Simulation summary

When monoclinic CaSr2Ba3S6 (C2/m) is calculated with r2SCAN+rVV10 and r2SCAN, the Fröhlich α (holes) is 2.55, the h⁺ polaron binding energy is 91 meV, the effective mass of the hole polaron is 1.4 m₀ and the average longitudinal optical (LO) phonon energy is 35 meV.
We ran r2SCAN meta-GGA on hexagonal NiDyP (P63/mmc) and found that its energy width ΔE of the hyperbolic window is 0.00 eV and its mean interband ε″ (800–2500 nm) is 17.
When Pt2Si(112) [I4/mmm]/ZnSnP2(110) [I-42d] is calculated with r2SCAN+rVV10 with HSE06 band edges (remark: this method failed a lab check: a barrier's change between two metals on one substrate), the n-type barrier height is 0.73 eV and the p-type barrier height is 0.98 eV.
When the HfSiO4(101)–Sb(0001) interface is calculated with r2SCAN+rVV10, the vertical distance across the interface is 2.73 Å.
When monoclinic CrLiP2S7 (C2) is calculated with r2SCAN+rVV10, the antiferromagnetic ordering temperature is 6.5 K, the magnetic transition temperature from mean-field theory (MFT) is 13 K, the paramagnetic Curie–Weiss temperature is -22 K, the spin-wave bandwidth is 3.0 meV, the maximum magnon velocity is 2.1 km/s and the spin-wave velocity along the slowest direction is 0.38 km/s.
We ran r2SCAN+rVV10 on monoclinic CrNi2Se6 (C2/m) and found that its intraband plasma frequency is 2.36 eV, its √⟨v_F²⟩ is 3.71 ×10⁵ m/s, its figure of merit ρ0λ is 35.1 ×10⁻¹⁶ Ω m², its minimum unscreened plasma frequency is 1.80 eV, its largest intraband plasma frequency is 3.01 eV and its resistivity–mean free path product along the best axis is 21.7 ×10⁻¹⁶ Ω m².
We ran AMSET without the carriers' screening of phonons (r2SCAN's bands fitted to HSE06's, with spin-orbit coupling) on tetragonal BeCu2SiTe4 (I-4) (temperature: 300, bands: hse06, carriers: holes, doping: 19) and found that its μh (AMSET, 300 K) is 570 cm² V⁻¹ s⁻¹, its μh (AMSET, 300 K, second-best axis) is 524 cm² V⁻¹ s⁻¹, its POP share of the total hole scattering rate at room temperature (pure crystal) is 89 %, its hole POP scattering rate at room temperature (undoped crystal) is 7.0 per ps, its hole mobility at p = 10¹⁹ cm⁻³ and 300 K (AMSET) is 159 cm² V⁻¹ s⁻¹ and its p-type conductivity at p = 10¹⁹ cm⁻³ and 300 K (AMSET) is 254 S/cm.
When triclinic C14H15BrN2O (P-1) is calculated with r2SCAN+rVV10 shifted to the HSE06 gap, the refractive index n (λ → ∞) is 1.79, the electronic contribution to the dielectric constant is 3.21, the index of refraction at 589 nm is 1.84, the zero-frequency electronic birefringence Δn(0) is 0.345, the birefringence Δn at 589 nm is 0.403 and the Abbe number (νd) is 20.
We ran r2SCAN meta-GGA on hexagonal Zn2AgRhBa4 (P-6m2) and found that its ρ (I ∥ a) at room temperature is 60 uOhm cm and its electrical resistivity along the c axis at room temperature is 61 uOhm cm.
We ran r2SCAN with HSE06 band edges on a Sr-on-Sc antisite (Sr_Sc) in orthorhombic GaScSr2O5 (at the chemical potential limit most favorable to the defect) (remark: further charges may be stable) and found that its defect formation energy at mid-gap is 1.59 eV.
When MgPd7Sb2 (I4/mmm) is calculated with r2SCAN meta-GGA, the ε1 at 633 nm is -8.6 and the ε″(633 nm) is 20.
We ran DFT-LDA on LaLuO3 (P3m1) (+1.5% uniaxial strain along [11-20]) and found that its calculated Eg (direct) is 4.309 eV. Experimentally, LaLuO3 (Pnma) has an optical gap of 5.6 eV (at an unstated temperature, on a single crystal).